Values from experiment

Researchers measured Tb2Si3Rh (P63/mmc, Z = 4) and found that its unit cell volume is 447.7 Å³, or 18.65 Å³ per atom.
Researchers measured K4Mo5H4Se2O23 (C2, Z = 4, 293 K, diffraction) and found that its unit cell volume is 2197 Å³, or 14.45 Å³ per atom.
Researchers measured PdAsSe (P213, Z = 4) and found that its unit cell volume is 226.1 Å³, or 18.84 Å³ per atom.
When Fe2TiSn (L2_1 full Heusler, Fm-3m, Z = 4, 300 K, synchrotron powder XRD) is measured, the unit cell volume is 223.1 Å³, or 13.94 Å³ per atom.
Researchers measured CsCdN3O6 (Pm-3, 11 atoms per cell, diffraction) and found that its unit cell volume is 156.6 Å³, or 14.24 Å³ per atom.
When LaTe2 (P4/nmm, 6 atoms per cell, diffraction) is measured, the unit cell volume is 190.5 Å³, or 31.74 Å³ per atom.
Researchers measured MnBi (NiAs type, P63/mmc, Z = 2) and found that its unit cell volume is 97.11 Å³, or 24.28 Å³ per atom.
When Sm4RuMg (F-43m, 96 atoms per cell, powder X-ray diffraction) is measured, the unit cell volume is 2655 Å³, or 27.66 Å³ per atom.
Researchers measured CeVO4 (I41/amd, 24 atoms per cell, 300 K, powder XRD) and found that its unit cell volume is 355.6 Å³, or 14.82 Å³ per atom.
When HfFe2 (MgNi2 type (C36), P63/mmc, Z = 8) is measured, the unit cell volume is 348.7 Å³, or 14.53 Å³ per atom.
Researchers measured CePtSi3 (BaNiSn3 type, I4mm, 10 atoms per cell) and found that its unit cell volume is 179.4 Å³, or 17.94 Å³ per atom.
When Er5Si4 (Pnma, 36 atoms per cell, diffraction) is measured, the unit cell volume is 794.5 Å³, or 22.07 Å³ per atom.